Measured properties

Measurements on Mn2Hg5 (tetragonal, P4/mbm, 14 atoms per cell) yield a cell volume of 285 Å³.

Measurements on Ca3SiO5 (R, R3m, hexagonal axes, Z = 9, single crystal) yield a cell volume of 1080 Å³.

Measurements on SiPb4Br4O4 (P21/c, Z = 4, diffraction) yield a cell volume of 1230 Å³.

By experiment, one obtains for LaRu2Ge2 (CeAl2Ga2 type, I4/mmm, 10 atoms per cell) a cell volume of 186 Å³.